Calculated properties

HSE06 run on LiBO2 [Pca21] finished: magnetization M = 0.0 μB per atom
LDA run on MgSb₂ [I4/mcm, No. 140] finished: lowest optical-branch frequency at the BZ center (negative for an imaginary mode) = -41.10 cm-1
r2SCAN run on C₂NbV [P6̄m2, No. 187] finished: DOS within ~0.2 eV of E_F = 0.571 states/eV per atom, ⟨v_F⟩ = 4.452 10⁵ m/s, orientationally averaged unscreened plasma frequency = 5.374 eV, in-plane Drude plasma frequency = 4.623 eV, ω_p ∥ c = 6.626 eV, direction-averaged resistivity scaling figure of merit (ρ_0λ) = 8.350 10⁻¹⁶ Ω m²
r2SCAN run on MgCNi3 [R-3m], B substituting for C, 1 in 7 (remark: doubtful) finished: DOS within ~0.4 eV of E_F = 0.646 states/eV per atom
GW (G₀W₀@LDA) run on niningerite (magnesium sulfide) finished: calculated band gap = 4.4 eV
LDA (VWN) run on CSiVZr [P4/mmm, No. 123], constrained to the HfZrCSi lattice finished: magnetization M = 0.0 μB per atom
r²SCAN+U linear response, Monte Carlo run on FeLa₂MnO₆ [P1̄, No. 2], transition: Curie finished: T_C (linear response) = 299 K
PBEsol run on zinc-blende gallium arsenide [F4̄3m, No. 216], under biaxial strain of +4.5% in the (001) plane finished: Debye temperature from elastic wave velocities = 319.0 K [lab value: unstrained GaAs (zinc blende, F-43m): Debye temperature = 360 K (calorimetric)]
PBE run on hexagonal diamond Si [P63/mmc], +2.4% uniaxial strain along [11-20] finished: E_strain = 5.820 meV per atom, tension-positive uniaxial stress = 3.761 GPa
r2SCAN run on Ag₂MgSe₂ [P3̄m1, No. 164] finished: electron density-of-states effective mass = 0.10 mₑ, lightest principal electron mass = 0.09 mₑ, electron effective mass in the heaviest direction = 0.12 mₑ, splitting between the lowest and next conduction bands at the conduction band minimum = 2.89 eV, density of states effective mass of holes m_dh = 2.31 mₑ, m_h* along the lightest direction = 0.28 mₑ
PBEsol run on PbRh₂Sc [Fm3̄m, No. 225] finished: magnetization M = 0.0 μB per atom
MACE-MPA-0 (machine-learned potential) run on Au₅Rb [P6/mmm, No. 191] finished: cell volume per atom = 23 Å3/atom [lab value: volume = 21.30 Å³/atom (diffraction)]
r2SCAN run on ScNi4Ga [F-43m] finished: magnetization M = 0.0 μB per atom
r2SCAN run on KNO3 [C2/c] finished: heat of formation = -1.0 eV per atom [lab value: KNO3 (Pnma): formation enthalpy = -492.5 kJ/mol (298 K)]
PBE run on Au₄Ho [Pnma, No. 62] finished: mass per unit volume = 16.18 g/cm3, decomposition energy ΔE_d (compound minus competing phases) = 18 meV per atom, density of states at the Fermi energy = 0.35 per eV per atom
HSE06 run on C₅H₄ [C2/m, No. 12] finished: calculated band gap = 4.3 eV
PET-OMat-S (machine-learned potential) run on molybdenum monoarsenide (MoAs) [I4₁md, No. 109] finished: heat of formation = -0.2 eV per atom
PBE run on Rb2LiBaCl5 [I4/mcm] finished: mass per unit volume = 3.18 g/cm3, decomposition energy ΔE_d (compound minus competing phases) = 52 meV per atom, atomization energy per atom = 3.48 eV per atom
HSE06 with spin-orbit coupling run on ClGa₂HTe₂ [Cm, No. 8] finished: bandgap calculated using HSE06 with SOC = 2.72 eV, HSE06 spin splitting at the valence band maximum = 23 meV, α_R (VBM, HSE06) = 0.40 eV Å, single-axis spin fraction at the valence band edge in HSE06 = 84 %, overall single-axis fraction of the VBM spin texture (HSE06) = 72 %, HSE06 spin splitting at the conduction band minimum = 21 meV
PET-MAD-S 1.6 (machine-learned potential) run on CMoV [I4̄m2, No. 119] finished: cell volume per atom = 12 Å3/atom
r²SCAN+rVV10 run on As₂CdKLa [Cmc2₁, No. 36] finished: heat of formation = -0.9 eV per atom
r2SCAN run on NaO₃RbRu [Cmcm, No. 63] finished: highest magnetic moment on any atom = 0.92 μ_B, saturation magnetic polarisation J_s = 0.00 T, energy of the lowest non-ferromagnetic order relative to the ferromagnetic state = -22 meV per magnetic atom
r²SCAN, for one domain at 0 K run on cubic zirconium oxysulfide finished: unsigned longitudinal piezoelectric modulus d in the c direction = 0.0 pC/N
r2SCAN run on SbSnTi [Fddd, No. 70] finished: mass per unit volume = 7.28 g/cm3, atomization energy per atom = 3.79 eV per atom, density of states at the Fermi energy = 0.53 per eV per atom